Task: estimate the r2SCAN result for SrPd$_2$In$_5$ (Immm).
Answer: total e–ph coupling constant 0.31, relative contribution of the three lowest phonon branches to λ 24 %, superconducting transition temperature 0.00 K, superconducting Tc from anisotropic theory 0.00 K, phonon-enhanced Sommerfeld coefficient 7.0 mJ/(K² mol of formula units) and D(E$_F$) including both spins 0.28 per eV per atom

Task: estimate the PBEsol result for U3TiGe5 (P63/mcm).
Answer: electron-phonon coupling strength in the minority spin channel 0.27 and spin-resolved λ$_{tr}$ for the minority channel 0.28

Experimentally, PdSb (P63/mmc) has a superconducting temperature of 1.5 K (B8_1).
Q: What does r2SCAN give for sudburyite (PdSb) (P63/mmc)?
A: The total e–ph coupling constant is 0.54, the relative contribution of the three lowest phonon branches to λ is 57 %, the superconducting transition temperature is 0.96 K, the superconducting Tc from anisotropic theory is 1.2 K, the McMillan T$_c$ is 1.1 K and the Allen-Dynes superconducting critical temperature is 1.1 K.

Task: estimate the PBEsol + spin-orbit coupling result for Nb$_4$GaSnC$_2$ (P$\bar{6}$m2).
Answer: total e–ph coupling constant 0.48, relative contribution of the three lowest phonon branches to λ 15 %, superconducting transition temperature 1.3 K, superconducting Tc from anisotropic theory 1.6 K, McMillan T$_c$ 1.6 K and Allen-Dynes superconducting critical temperature 1.6 K

Experimentally, SrPd2Ge2 (I4/mmm) has a superconducting temperature of 3.04 K.
Task: estimate the r2SCAN result for SrPd2Ge2 (I4/mmm).
Answer: total e–ph coupling constant 0.76, relative contribution of the three lowest phonon branches to λ 55 %, superconducting transition temperature 3.2 K, superconducting Tc from anisotropic theory 3.4 K, McMillan T$_c$ 3.6 K and Allen-Dynes superconducting critical temperature 3.7 K

When Nb2Ge (phase not stated) is measured, the superconducting temperature is 1.9 K.
Q: What does r2SCAN give for Nb$_2$Ge (I4/mcm)?
A: The total e–ph coupling constant is 0.72, the relative contribution of the three lowest phonon branches to λ is 37 %, the superconducting transition temperature is 5.3 K, the superconducting Tc from anisotropic theory is 6.5 K, the McMillan T$_c$ is 5.6 K and the Allen-Dynes superconducting critical temperature is 5.8 K.

Task: estimate the r2SCAN result for Ti$_4$C$_3$O (R$\bar{3}$m).
Answer: total e–ph coupling constant 0.61, relative contribution of the three lowest phonon branches to λ 29 %, superconducting transition temperature 6.6 K, superconducting Tc from anisotropic theory 10 K, McMillan T$_c$ 7.3 K and Allen-Dynes superconducting critical temperature 7.5 K

Task: estimate the PBEsol + spin-orbit coupling result for ZrAuGa (P-6m2).
Answer: total e–ph coupling constant 0.29, relative contribution of the three lowest phonon branches to λ 31 %, superconducting transition temperature 0.00 K, superconducting Tc from anisotropic theory 0.00 K, phonon-enhanced Sommerfeld coefficient 3.4 mJ/(K² mol of formula units) and D(E$_F$) including both spins 0.37 per eV per atom

Task: estimate the r2SCAN result for Mo$_5$B$_2$P (I4/mcm).
Answer: total e–ph coupling constant 1.06, relative contribution of the three lowest phonon branches to λ 25 %, superconducting transition temperature 14 K, superconducting Tc from anisotropic theory 14 K, McMillan T$_c$ 14 K and Allen-Dynes superconducting critical temperature 15 K

Q: What does r2SCAN give for Ti$_3$GeN$_2$ (P6$_3$/mmc)?
A: The total e–ph coupling constant is 0.53, the relative contribution of the three lowest phonon branches to λ is 10 %, the superconducting transition temperature is 3.1 K, the superconducting Tc from anisotropic theory is 3.6 K, the McMillan T$_c$ is 3.6 K and the Allen-Dynes superconducting critical temperature is 3.7 K.

Q: What does r2SCAN give for Mg$_2$Ni$_3$Al (R$\bar{3}$m)?
A: The total e–ph coupling constant is 0.13, the relative contribution of the three lowest phonon branches to λ is 24 %, the superconducting transition temperature is 0.00 K, the superconducting Tc from anisotropic theory is 0.00 K, the phonon-enhanced Sommerfeld coefficient is 5.4 mJ/(K² mol of formula units) and the D(E$_F$) including both spins is 0.33 per eV per atom.

Q: What does r2SCAN give for YZnGe (P6$_3$/mmc)?
A: The total e–ph coupling constant is 0.19, the relative contribution of the three lowest phonon branches to λ is 13 %, the superconducting transition temperature is 0.00 K, the superconducting Tc from anisotropic theory is 0.00 K, the phonon-enhanced Sommerfeld coefficient is 1.5 mJ/(K² mol of formula units) and the D(E$_F$) including both spins is 0.17 per eV per atom.

Task: estimate the r2SCAN result for BaAuAl$_2$ (Cmcm).
Answer: total e–ph coupling constant 0.40, relative contribution of the three lowest phonon branches to λ 17 %, superconducting transition temperature 0.26 K, superconducting Tc from anisotropic theory 0.31 K, McMillan T$_c$ 0.31 K and Allen-Dynes superconducting critical temperature 0.32 K

As measured, TaSi2 (P6222) has a superconducting temperature of 0.353 K.
Task: estimate the r2SCAN result for C40 tantalum disilicide (P6$_2$22).
Answer: total e–ph coupling constant 0.38, relative contribution of the three lowest phonon branches to λ 31 %, superconducting transition temperature 0.27 K, superconducting Tc from anisotropic theory 0.29 K, McMillan T$_c$ 0.32 K and Allen-Dynes superconducting critical temperature 0.32 K